DFT results

r²SCAN+rVV10 predicts that Cs5AsS4Cl2 [Amm2] has an average volume per atom of 38.6 Å³/atom.
r²SCAN+rVV10 predicts that ilmenite-type TiSnO3 [R-3] has an average volume per atom of 15.2 Å³/atom.
r2SCAN predicts that ScVCo2Sb2 [Pmn21] has an average volume per atom of 17.1 Å³/atom.
HSE06 predicts that ZnBe3Se4 [P-4m2] has an average volume per atom of 18.5 Å³/atom.
PBEsol predicts that SnV2O6 [C2/c] has an average volume per atom of 11.2 Å³/atom.
r²SCAN+rVV10 gives Rb2InBr5 [I4mm] an average volume per atom of 37.7 Å³/atom.
r2SCAN gives Sc2Cu17 [R-3m] an average volume per atom of 12.9 Å³/atom.
r²SCAN+U predicts that CaAgCoF6 [Pca21] has an average volume per atom of 12.9 Å³/atom.
TM gives SiSn [Fmmm] an average volume per atom of 27.9 Å³/atom.
r2SCAN predicts that ZrPd2Cu [I4/mmm] has an average volume per atom of 15.5 Å³/atom.
r²SCAN+rVV10 gives C2H6N2O [P212121] an average volume per atom of 8.0 Å³/atom. As measured, it has a volume of 8.53 Å³/atom (130 K, diffraction).
PET-OMAD-S (machine-learned potential) gives CoNiV4Se8 [P-1] (at a pressure of 15 GPa) an average volume per atom of 14.5 Å³/atom.
r2SCAN gives BaIn2ZrSe6 [P21/c] an average volume per atom of 28.4 Å³/atom.
r2SCAN predicts that FePdPt [Cmmm] has an average volume per atom of 14.3 Å³/atom.
r²SCAN+rVV10 gives CsAu2Cd2 [I4/mmm] an average volume per atom of 27.0 Å³/atom.
r2SCAN predicts that K3Ag3As2 [R-3m] has an average volume per atom of 27.6 Å³/atom. In experiments on it, the volume is 27.64 Å³/atom (diffraction).
PET-OMat-S (machine-learned potential) predicts that Y2RuCoZn [Imm2] has an average volume per atom of 19.3 Å³/atom.
PBEsol gives Cs2TeO4 [I4/mmm] (remark: doubtful: it relaxed to a cell whose proportions differ from the given one's by over 8%) an average volume per atom of 18.1 Å³/atom.
r2SCAN gives ZrMn2Ga5 [I4/mmm] an average volume per atom of 15.5 Å³/atom.
r²SCAN+rVV10 predicts that SrCu2O2 [I41/amd] has an average volume per atom of 14.3 Å³/atom.
r2SCAN predicts that AgNb13O33 [C2] has an average volume per atom of 14.1 Å³/atom.
MACE-MPA-0 (machine-learned potential) gives In2Al4N5As [P3m1] an average volume per atom of 13.9 Å³/atom.
r2SCAN predicts that K4Sc14S21 [C2/m] has an average volume per atom of 22.1 Å³/atom.
r²SCAN+rVV10 gives C15H15FN2OS [Cc] an average volume per atom of 9.0 Å³/atom.